At the r2SCAN+rVV10 with HSE06 band edges level, F-43m CdSe(110) on Fm-3m GeTe(110), fit 2 shows a valence band discontinuity ΔE_v (positive if higher in CdSe) of -1.24 eV and a conduction band discontinuity ΔE_c (positive if higher in CdSe) of -0.131 eV.
According to r2SCAN + SOC, holes in SbSBr in Pnma has a peak thermoelectric power factor per relaxation time at 300 K for a thermopower magnitude of 100 μV/K or more of 11 ×10¹⁰ W/(m K² s).
At the r2SCAN+rVV10 level, an InOF(100)/CuGaSe2(110) stack shows a work of separation of 0.866 J/m², a shortest nearest-neighbor distance across the interface of 1.86 Å and an interface dipole potential of 0.897 eV.
At the r²SCAN level, ZrTcSb in I4/mmm shows a real permittivity ε′ at 633 nm of 11 and a dielectric loss factor ε″ at 633 nm wavelength of 18.
According to SevenNet-0 (machine-learned potential), Al2GaB2P5 in Cm, no. 8 has a heat of formation of -0.34 eV/atom.
According to r²SCAN, CsK2PdF5 in P4/mbm, no. 127 has a conduction-band Fröhlich electron–phonon coupling constant of 30.4 and an average LO phonon energy of 28 meV.
According to r2SCAN shifted to the HSE06 gap, NdGdZn2As2O2 in P4mm has a refractive index extrapolated to infinite wavelength of 2.97, an optical dielectric constant of 8.84, an index of refraction at 589 nm of 3.30, a birefringence in the long-wavelength limit of 0.174, a birefringence at 589 nm of 0.292 and a direct absorption onset at α = 1 μm⁻¹ of 2.62 eV.
At the r²SCAN level, Ba6MgIn2 in C2/m, no. 12 shows a local magnetic moment on Mg of 0.06 μB and a local magnetic moment on In of -0.06 μB.
According to r²SCAN, KGdPdO3 in C2/m, no. 12 has an electron effective mass of 0.54 mₑ.
According to r2SCAN + SOC, BaLa2MnN4 in Cmcm, no. 63 has a μ_orb of Mn (spins ∥ b) of -0.019 μB and an orbital magnetic moment of manganese with spins along the a axis of -0.015 μB.
At the HSE06 + SOC level, holes in Ba3GeO5 in P-43m shows a peak τ-scaled power factor σS²/τ at 300 K of 66 ×10¹⁰ W/(m K² s), a peak τ-scaled power factor σS²/τ at 600 K of 110 ×10¹⁰ W/(m K² s) and a peak τ-scaled power factor σS²/τ at 900 K of 120 ×10¹⁰ W/(m K² s).
At the HSE level, the (210) surface of pyrite-type MgTe2 in Pa-3 (ending in half a plane of Mg over Te, from the bulk band edges) shows a surface ionization energy of 5.63 eV.
According to r²SCAN, TiCuZnCd in Pmmm has a density of 7.670 g/cm^3, an average nearest-neighbour interatomic distance of 2.733 Å, a length of lattice vector a of 3.345 Å, a unit cell dimension b of 4.324 Å, a unit-cell edge length c of 4.329 Å and an average distance from the Cd site to its 12 nearest neighbors of 2.843 Å.
At the r²SCAN level, PbPdTeO6 in P-31c, no. 163 shows a Te 5s orbital occupancy per atom of 0.8, an occupied Te 5s band center relative to the valence band maximum of -9.86 eV, a Te 5p orbital occupancy per atom of 1.3, an occupied Te 5p band center relative to the valence band maximum of -5.74 eV, an O 2p orbital occupancy per atom of 4.9 and an occupied O 2p band center relative to the valence band maximum of -3.16 eV.
According to HSE, Zr2Te in Cmcm has a volume per atom of 22.1 A^3/atom.
According to r2SCAN shifted to the HSE06 gap + SOC, LiTlPo in P4/nmm has an ordinary-ray index of refraction at a wavelength of 589 nm of 3.97 and a real part of the refractive index for E ∥ c at 589 nm of 4.32.
At the r²SCAN level, CaPd6Au6 in Immm, no. 71 shows a ρλ figure of merit along the worst transport axis of 15.9 ×10⁻¹⁶ Ω m².
According to r2SCAN+rVV10, amorphous Hf0.42Ti0.35La0.18Si0.05O1.91 (remark: a learned potential made the glass) has a density of 6.68 g/cm^3.
According to GGA-PBEsol, Ba3PtO4 in I4/mmm, no. 139 (under biaxial strain of +0.5% in the (001) plane) has a volume per atom of 17.8 A^3/atom.
According to r2SCAN+rVV10 shifted to the HSE06 gap, HgCd2SeS2 in Cmc21 has a computed absorption threshold measured from the band-gap energy of 0.04 eV, a direct absorption onset at α = 10 μm⁻¹ of 2.76 eV, an absorption coefficient at 589 nm from direct transitions of 6.6 per μm and an ideal solar cell efficiency for a 0.5 μm thick absorber with direct absorption only of 31.6 %.
According to DD-RSH-CAM with spin-orbit coupling, Sr4V2O4(Se2O5)(SeO3)4 in Fdd2, no. 43 (r2SCAN-optimized structure) has a computed min. direct gap of 5.95 eV. Experiment gives Sr4V2O4(Se2O5)(SeO3)4 (Fdd2) a band gap of 2.66 eV (powder, UV-vis diffuse reflectance).
At the r²SCAN level, Rb7NaSi8 in Pa-3, no. 205 shows a mean force-constant self-term for Rb of 24 N/m, a mean force-constant self-term for Na of 48 N/m and a mean force-constant self-term for Si of 123 N/m.
At the r²SCAN level, TiAu4 in I4/m, no. 87 (remark: The state that began with all its spins parallel has moments of quite other sizes, and lies 13 meV per spin above this order in r2SCAN, which is far less than in the model. So its spins don't follow the model, and none of these values can be relied on) shows a mean-field transition temperature T_MF of 131 K, a Θ_CW of -155 K and a spin wave (SW) bandwidth W_SW of 145 meV.
According to HSE, YIrN2 in R-3m, no. 166 has a computed min. direct gap of 2.82 eV.